Calculated properties

compound & space group & system & theory & result & experimental value \\
\hline
triclinic ordered Zr$_{0.5}$Ti$_{0.5}$S$_{3}$ & P$\bar{1}$ & - & BEEF-vdW & electron band mass 0.94 m₀ & - \\
Ni3Pd12Zn & P4/mmm & - & DFT-r2SCAN & formation energy from the elements -0.1 eV/atom & - \\
TiTaMnCo & F-43m & - & DFT-r2SCAN & DOS at E$_{F}$ 0.50 per eV per atom & - \\
monoclinic SrFe(TeO$_{3}$)$_{2}$ & C2/c & - & r2SCAN+U & formation energy from the elements -1.6 eV/atom & - \\
1T-platinum disulfide & - & - & Boltzmann equation in r2SCAN+rVV10 & relative coherence contribution to the lattice thermal conductivity at 300 K (BTE, r2SCAN) 0.09 %; lattice thermal conductivity anisotropy κ$_{max}$/κ$_{min}$ at 300 K (dispersion-corrected r2SCAN) 28.9; minimum principal component of κ$_{ph}$(300 K) from the BTE at the r²SCAN level 4.39 W/(m·K); mean relative phonon linewidth at 300 K (dispersion-corrected r2SCAN) 0.3 %; BTE-calculated mean phonon thermal conductivity κ$_{ph}$ at 300 K using the r²SCAN functional 86.05 W/(m·K) & PtS2 (P-3m1): thermal conductivity = 85.6 W/(m K) (film, 4 nm, in the basal plane, 295 K, optothermal Raman) \\
Pd3Ag & Cmmm & - & DFT-HSE06 & D(E) averaged from about 0.4 eV below to about 0.4 eV above E$_{F}$ 0.727 states/eV per atom & - \\
La$_{4}$Ti$_{3}$O$_{12}$(10$\bar{1}$4) [R$\bar{3}$] on a SrBi$_{2}$Ta$_{2}$O$_{9}$(100) [Cmc2$_{1}$] substrate & - & - & r2SCAN+rVV10 with HSE06 band edges & VBO (La$_{4}$Ti$_{3}$O$_{12}$ relative to SrBi$_{2}$Ta$_{2}$O$_{9}$) -0.03 eV; CBO (La$_{4}$Ti$_{3}$O$_{12}$ relative to SrBi$_{2}$Ta$_{2}$O$_{9}$) 0.73 eV & - \\
rhombohedral lithium orthotellurate (Li$_{6}$TeO$_{6}$) & R$\bar{3}$ & - & r2SCAN shifted to the HSE06 gap & n$_{∞}$ 1.69; high-frequency relative permittivity 2.87; index of refraction at 589 nm 1.71; long-wavelength Δn 0.003; double refraction for 589 nm light 0.004; constringence 49 & - \\
NiScRhO5 & Cc & - & DFT-HSE06 & calculated E$_{gap}$ 1.1 eV & - \\
monoclinic ordered CuGaSe$_{0.5}$S$_{1.5}$ & C2 & point defect Cr$_{Cu}$ & r2SCAN with HSE06 band edges & ZPL energy for electron capture by the +1 charge state 1.01 eV; reorganisation energy λ for electron capture by a centre of charge +1 0.18 eV; ⟨ħω⟩ (e⁻ capture, initial q = +1) 26 meV; Huang–Rhys factor S (lower bound, electron capture, q = +1) 6.9; classical barrier for nonradiative electron capture in the +1 charge state 0.97 eV; emission peak energy for radiative electron capture in charge state +1 0.83 eV & - \\
hexagonal tungsten diselenide (WSe$_{2}$) & P$\bar{6}$m2 & - & HSE06+SOC & intrinsic σ/τ along the a axis at 900 K 0.0019 ×10¹⁸ per Ω m s & - \\
triclinic CrMoTe$_{4}$ & P1 & - & r2SCAN+rVV10 & electronic density of states N(E$_{F}$) with SO coupling 0.38 per eV per atom & - \\